Crystal  Symmetry  Case  Method  Remark  Volume [Å³ per atom]  lab value
Sc6PtAl2  P-62m, #189  -  DFT (r2SCAN)  -  22  -
Ti0.125Zr0.875O2  P21/c, #14  configurationally random alloy  DFT (r2SCAN)  -  12  -
HgNiPuO6  C2/c, #15  -  r2SCAN+U  -  14  -
YCoGa2  Cmmm, #65  -  DFT (r2SCAN)  -  18  -
trirutile Fe2TeO6  -  -  DFT-PBEsol  doubtful  10  volume = 10.69 Å³/atom (diffraction)
YZnGa2  P4/mmm, #123  -  SevenNet-0 (machine-learned potential)  -  19  -
MgGa2Si2As4  C2/m, #12  -  r2SCAN+rVV10  -  22  -
La2CuC  Immm, #71  -  MACE-MPA-0 (machine-learned potential)  -  25  -
SrSn2  P-3m1, #164  -  DFT (r2SCAN)  -  33  -
Ti4C2GeZn  P-6m2, #187  -  DFT (r2SCAN)  -  13  -
TiVS2  P-3m1, #164  -  DFT-PBEsol  -  14  -
CBr4  I-42m, #121  -  rVV10  -  29  CBr4 (C2/c): volume = 31.88 Å³/atom (diffraction)
Hf2B2N  R-3m, #166  -  DFT (r2SCAN)  -  11  -
BaPt2In2  P4/nmm, #129  -  DFT (r2SCAN)  -  25  -
2H-AgAlO2  -  +1.5% equibiaxial strain in (11-20)  DFT-PBEsol  -  11  unstrained AgAlO2 (P63/mmc): volume = 11.09 Å³/atom (diffraction)
Mg8Zn7PbSi16As32  I-4, #82  spin polarisation off  r2SCANh  -  23  -
Ti6Nb4CoPd  I4/mmm, #139  +0.5% equibiaxial strain in (110)  MACE-MPA-0 (machine-learned potential)  -  17  -
SrC2  C2/m, #12  -  DFT (r2SCAN)  -  19  SrC2 (I4/mmm): volume = 19.09 Å³/atom (diffraction)
Sc6FeInTe  P-6, #174  -  DFT-PBEsol  -  21  -
SrCa2BiP  P4/mmm, #123  -  r2SCAN+rVV10  -  33  -
Mg4HfSnO8  F-43m, #216  -  DFT-PBEsol  -  11  -
AlB4N5  R3m  -  r2SCAN-L  -  7  -
AuSbTe  P21/c, #14  -  r2SCAN+rVV10  -  29  -
HfSnO4  C2/c  -0.75% biaxial strain in the (100) plane  DFT (r2SCAN)  -  11  -
RaCaAs2  P-6m2  -  r2SCAN+rVV10  -  33  -
Co2SiB2  Immm, #71  -  DFT (r2SCAN)  -  9  -
LaCoGe3  I4mm, #107  -  DFT (r2SCAN)  -  19  volume = 18.67 Å³/atom (diffraction)
La2Pd4GeP3  P4mm  -  DFT (r2SCAN)  -  18  -
La4PtO8  Cmmm  -  CHGNet 0.3.0+D3(BJ) (machine-learned potential)  -  14  -
CsZnTiCl6  C2, #5  -  r2SCAN+U+rVV10  -  30  -
YGaCO  R-3m, #166  -  DFT-PBEsol  -  13  -
Ca2ZnCuO4  Cmmm, #65  -  DFT (r2SCAN)  -  12  -